{"compound": "LiZnNbO4", "space_group": "P4122", "system": "Ti substituting for Nb, 1 in 4", "method": "MACE-MPA-0+D3(BJ) (machine-learned potential)", "substitution energy [eV]": -0.41}
{"compound": "K3O(N3)", "space_group": "Cmmm", "method": "r2SCANh", "computed least direct gap [eV]": 2.15, "density [g/cm³]": 2.08, "energy above competing phases [meV/atom]": 23}
{"compound": "Zr2Zn", "space_group": "I4/mmm", "method": "r²SCAN", "volume [Å³ per atom]": 20.4}
{"compound": "ordered Na0.5Li0.5AlO2", "space_group": "Pc", "system": "-1% biaxial strain parallel to (100)", "method": "PBE", "hole mass (harmonic mean over directions) [m_e]": 3.064, "energy relative to the unstrained cell [meV/atom]": 1.143, "mean in-plane stress, positive in tension [GPa]": -1.452}
{"compound": "L12 Pt3Fe", "method": "PET-OMat-S (machine-learned potential)", "remark": "not the ground state", "energy of formation [eV per atom]": -0.21, "lab value": "formation enthalpy -82.6 kJ/mol"}
{"compound": "VTaO4", "space_group": "I-4m2", "method": "PBEsol", "density of states within about 0.2 eV of the Fermi level [states/eV per atom]": 0.495, "spin polarisation near the Fermi level [%]": 90.76, "shear modulus (Hill average) [GPa]": 52.52, "Young's modulus (Hill average) [GPa]": 143.1, "elastic constant C11 [GPa]": 385.7, "elastic constant C12 [GPa]": 162.6}
{"compound": "CaNbO2N", "space_group": "Pmc21", "method": "evGW0", "computed band gap [eV]": 3.11, "lab value": "CaNbO2N (alloy, Pnma): band gap 2.1 eV (optical absorption edge)"}
{"compound": "Ho4O4(BO3)Cl", "space_group": "P21/c", "method": "r2SCAN+rVV10", "volume [Å³ per atom]": 13.6}
{"compound": "α-Sn", "system": "at a pressure of 0.5 GPa", "method": "PBE", "volume [Å³ per atom]": 36.4, "lab value": "Sn (Fd-3m) at ambient pressure: volume 34.19 Å³/atom (diffraction)"}
{"compound": "K2NiRuO6", "space_group": "Fm-3m", "method": "r2SCAN+rVV10", "net moment [μB per atom]": 0.00}
{"compound": "KHgSn", "space_group": "P63/mmc", "method": "r2SCAN+rVV10, for the best-conducting or the mean polarisation", "energy of the lowest plasmon for the best-conducting or the mean polarisation [eV]": 8.92}
{"compound": "Tl2PaUO6", "space_group": "Fm-3m", "method": "r2SCAN+U", "highest vibration at Γ, without the longitudinal shift [cm⁻¹]": 791}
{"compound": "skutterudite LaRu4P12", "system": "-0.5% biaxial strain parallel to (001)", "method": "PET-MAD-S 1.6 (machine-learned potential)", "volume [Å³ per atom]": 15.5}
{"compound": "AlSe", "space_group": "C2/m", "method": "r2SCAN+D3(BJ)", "density [g/cm³]": 3.358, "mean distance to the nearest neighbour [Å]": 2.449, "lattice constant a [Å]": 10.13, "lattice constant b [Å]": 3.752, "lattice constant c [Å]": 5.731, "β of the conventional cell [°]": 105.8}
{"compound": "NaSrAs", "space_group": "P-62m", "method": "HSE06", "computed least direct gap [eV]": 1.55}
{"compound": "GaVO4", "space_group": "I41md", "method": "r²SCAN", "electronic permittivity": 7.90, "lowest optical vibration at Γ [cm⁻¹]": -288, "highest vibration at Γ, with the longitudinal shift [cm⁻¹]": 844}
{"compound": "Li2PdIn", "space_group": "F-43m", "method": "r²SCAN", "highest vibration at Γ, without the longitudinal shift [cm⁻¹]": 376, "lowest optical vibration [cm⁻¹]": 137, "root-mean-square frequency of the vibrations [cm⁻¹]": 242}
{"compound": "DyTiO3Cl", "space_group": "C2/m", "method": "r²SCAN", "volume [Å³ per atom]": 14.9}
{"compound": "Al", "system": "+0.8% biaxial strain parallel to (111)", "method": "LDA", "computed band gap [eV]": 0.00, "lab value": "unstrained Al (Fm-3m): band gap 0 eV (a metal, no gap)"}
{"compound": "T2-Mo5B2Si", "method": "PBE", "computed band gap [eV]": 0.00, "lab value": "band gap 0 eV (Mo5SiB2 type (T2 phase), a metal, no gap)"}
{"compound": "Ba2Ca2Hg", "space_group": "I4/mmm", "method": "r2SCAN, from the optical spectrum", "plasma energy of the free electrons [eV]": 2.77}
{"compound": "ordered Mg0.5Hg0.5Se", "space_group": "R3m", "method": "LDA", "energy of formation [eV per atom]": -0.73}
{"compound": "ZnGeN2", "space_group": "R-3m", "system": "-2.4% biaxial strain parallel to (0001)", "method": "PBE", "mean electron mass [electron masses]": 0.35}
{"compound": "TlMgVO4", "space_group": "P1", "method": "r²SCAN", "density [g/cm³]": 4.75, "energy above competing phases [meV/atom]": 26, "cohesive energy [eV/atom]": 5.21}
{"compound": "AgZn2AlTe4", "space_group": "I-42m", "method": "r²SCAN", "bulk modulus [GPa]": 49}
{"compound": "TiMoC", "space_group": "P3m1", "method": "r²SCAN", "volume [Å³ per atom]": 12.5}
{"compound": "SnSi3O8", "space_group": "C2/m", "system": "+1% biaxial strain in the (010) plane", "method": "PBEsol", "static permittivity": 14.5}
{"compound": "4H-ZnS", "method": "GLLB-SC", "computed band gap [eV]": 3.79, "lab value": "band gap 3.85 eV (4H)"}
{"compound": "ordered Ba0.5Ca0.5TcO3", "space_group": "P-62c", "method": "r²SCAN", "net moment [μB per atom]": 0.00}
{"compound": "Fe7O9F3", "space_group": "P1", "method": "r2SCAN+U", "largest atomic moment [μB]": 3.91, "magnetisation [T]": 0.28, "lead of parallel spins over the best other order [meV per magnetic atom]": -238}
{"compound": "Ru2MoSb", "space_group": "I4/mmm", "system": "without spin polarization", "method": "r²SCAN", "energy of formation [eV per atom]": 0.13}
{"compound": "K3ZnPH2", "space_group": "Imm2", "method": "r2SCANh", "volume [Å³ per atom]": 26.2}